We ran DFT-PBEsol on CoMn2Ni (#123) (remark: not the ground state) and found that its formation energy is 0.02 eV atom⁻¹.

We ran r2SCAN+rVV10 on C6H8O4Zn (#13) and found that its formation energy is -0.62 eV atom⁻¹.

When rock-salt SeSn is calculated with DFT-PBEsol, the formation energy is -0.45 eV atom⁻¹. When SeSn (SOL-B) is measured, the formation enthalpy is -22.6 kcal/mol (298 K).

We ran DFT (r2SCAN) on Zr4TiCu (P4/mmm) and found that its formation energy is -0.01 eV atom⁻¹.

We ran r2SCAN+rVV10 on Bi2MnS4 (#227) and found that its formation energy is -0.59 eV atom⁻¹.

We ran DFT-PBEsol on Ca4Se5Zn (#166) and found that its formation energy is -1.69 eV atom⁻¹.

We ran r2SCAN+rVV10 on AlNbO7Sc2 (#8) and found that its formation energy is -3.44 eV atom⁻¹.

We ran PET-OMATPES (a learned potential that was trained on r2SCAN), at its own relaxed structure and not DFT's on tetragonal Pt2Si and found that its formation energy is -0.75 eV atom⁻¹. When it is measured, the formation enthalpy is -190 kJ/mol, or -0.64 eV/atom (298.15 K, calorimetry).

When Ag4AuNi (#123) is calculated with DFT (r2SCAN), the formation energy is 0.09 eV atom⁻¹.

When Pt7Ge3Si (P-6m2) is calculated with r2SCAN+D3(BJ)-ATM, the formation energy is -0.31 eV atom⁻¹.

We ran DFT (r2SCAN) on BGa3Nb5 (#193) and found that its formation energy is -0.55 eV atom⁻¹.

We ran DFT (r2SCAN) on BaZnOS (P3m1) and found that its formation energy is -1.96 eV atom⁻¹.

When AuBa2Ge3Mg4 (#115) is calculated with DFT (r2SCAN), the formation energy is -0.56 eV atom⁻¹.

When a substitutionally disordered alloy of TiAlO3 (#2) is calculated with r2SCAN+U, the formation energy is -3.21 eV atom⁻¹.

We ran DFT (r2SCAN) on Cu2Sr (#12) and found that its formation energy is -0.01 eV atom⁻¹.

We ran DFT-PBEsol on Al2CLa2Mn2 (#12) (magnetic ordering: ferromagnetic) and found that its formation energy is -0.17 eV atom⁻¹.

We ran DFT-PBEsol on BaBiPS4 (#12) and found that its formation energy is -0.80 eV atom⁻¹.

We ran DFT (r2SCAN) on Hf4CuIn (P4/mmm) and found that its formation energy is -0.19 eV atom⁻¹.

When IIn (#63) is calculated with r2SCANh, the formation energy is -0.56 eV atom⁻¹. Measurements on IIn (Cmcm) find a formation enthalpy of -27.8 kcal/mol (298 K).

When Ca6Sn2O (Fm-3m) is calculated with PBEsol+D3(BJ) (remark: doubtful: it includes the strain energy of another functional's geometry), the formation energy is -1.22 eV atom⁻¹.

We ran SCAN on ordered ZnGeP1.5Sb0.5 (#5) (remark: doubtful: it includes the strain energy of another functional's geometry) and found that its formation energy is -0.16 eV atom⁻¹.

We ran r2SCAN+rVV10 on CdTeBr6 (C2/m) and found that its formation energy is -0.58 eV atom⁻¹.

When Nb2RhSe6 (#12) is calculated with r2SCAN+rVV10, the formation energy is -0.79 eV atom⁻¹.

When Mg4PdTl (I422) is calculated with DFT (LDA) (remark: doubtful: it includes the strain energy of another functional's geometry), the formation energy is -0.25 eV atom⁻¹.

We ran hybrid DFT (HSE06) on AlPd7 (#225) and found that its formation energy is -0.41 eV atom⁻¹.

We ran DFT (r2SCAN) on O6WZn3 (#146) and found that its formation energy is -1.88 eV atom⁻¹.

We ran DFT (r2SCAN) on AuHgLu2 (#225) and found that its formation energy is -0.71 eV atom⁻¹.

We ran DFT (r2SCAN) on La2NiGa7 (P-4m2) and found that its formation energy is -0.59 eV atom⁻¹.

We ran hybrid DFT (HSE06) on Na3LiCl4 (Imm2) and found that its formation energy is -1.90 eV atom⁻¹.

We ran DFT (r2SCAN) on UAuSn (P63/mmc) and found that its formation energy is -0.35 eV atom⁻¹.

When KO2Rh (#194) is calculated with MS2 (remark: doubtful: it includes the strain energy of another functional's geometry), the formation energy is -1.18 eV atom⁻¹.

We ran DFT (r2SCAN) on Y5Sc4Rh4 (I4/m) and found that its formation energy is -0.61 eV atom⁻¹.